Simulation summary

Ti8Pb (#139) by PBEsol+DMFT -> electronic heat capacity coefficient 29.772 mJ/(mol K²)
Ni12Ga3Ge (P4/mmm) by r2SCAN meta-GGA -> E_hull 1 meV per atom, energy of cohesion 4.53 eV/atom, density of states at the Fermi energy 0.57 per eV per atom, γ_bare 21.6 mJ/(mol K²), density ρ 9.24 g/cc
SrRhF6 (#2) by r2SCAN meta-GGA -> vibrational entropy at 50 K 19.2 J/(mol K), vibrational entropy at 100 K 61.6 J/(mol K), vibrational entropy at 200 K 140.8 J/(mol K), vibrational entropy at 298 K 202.4 J/(mol K), vibrational entropy at 600 K 328.0 J/(mol K), vibrational entropy at 1000 K 426.4 J/(mol K)
Cs3NaMo2O8 (#164) by r2SCAN meta-GGA -> vibrational entropy at 50 K 87 J/(mol K), vibrational entropy at 100 K 195 J/(mol K), vibrational entropy at 200 K 347 J/(mol K), vibrational entropy at 298 K 454 J/(mol K), vibrational entropy at 600 K 668 J/(mol K), vibrational entropy at 1000 K 839 J/(mol K); vs experiment: standard entropy = 467.2 J/(mol K) for Cs3NaMo2O8 (glaserite type, powder, 298 K, integration of low-temperature heat capacity)
Rh4Co (R-3m) by PBEsol+DMFT -> electronic heat capacity coefficient 31.285 mJ/(mol K²)
V4Ni5Rh4 (#87) by r2SCAN meta-GGA -> E_hull 72 meV per atom, energy of cohesion 5.15 eV/atom, density of states at the Fermi energy 0.99 per eV per atom, γ_bare 30.3 mJ/(mol K²), density ρ 9.40 g/cc
Co2Pt2Rh3 (#8) by PBEsol+DMFT -> electronic heat capacity coefficient 65.450 mJ/(mol K²)
KRh2O4 (#6) by r2SCAN meta-GGA -> E_hull 30 meV per atom, energy of cohesion 4.46 eV/atom, density of states at the Fermi energy 0.45 per eV per atom, γ_bare 7.35 mJ/(mol K²), density ρ 5.10 g/cc
AgAlS2 (#166) by r2SCAN meta-GGA -> heat capacity at constant volume (50 K) 24.0 J/(mol K), heat capacity at constant volume (100 K) 46.8 J/(mol K), heat capacity at constant volume (200 K) 76.4 J/(mol K), heat capacity at constant volume (298 K) 87.6 J/(mol K), heat capacity at constant volume (600 K) 96.4 J/(mol K), heat capacity at constant volume (1000 K) 98.4 J/(mol K)
Ba2AgRhO6 (#87) by r2SCAN meta-GGA -> E_hull 49 meV per atom, energy of cohesion 4.51 eV/atom, density of states at the Fermi energy 0.20 per eV per atom, γ_bare 4.6 mJ/(mol K²), density ρ 6.79 g/cc
Mg3Ta6O11 (#164) by r²SCAN, harmonic -> upper-to-lower edge frequency ratio of the lowest phonon band gap (r2SCAN, 1 if no gap) 1, zero-point energy (r2SCAN) 66.4 meV per atom, vibrational contribution to the entropy at 298 K using the r²SCAN functional 358 J/(mol K)
CaPdPt2Si2 (P-3m1) by r2SCAN meta-GGA -> E_hull 39 meV per atom, energy of cohesion 5.39 eV/atom, density of states at the Fermi energy 0.34 per eV per atom, γ_bare 4.80 mJ/(mol K²), density ρ 9.42 g/cc, formation enthalpy with spin-orbit coupling -0.897 eV/atom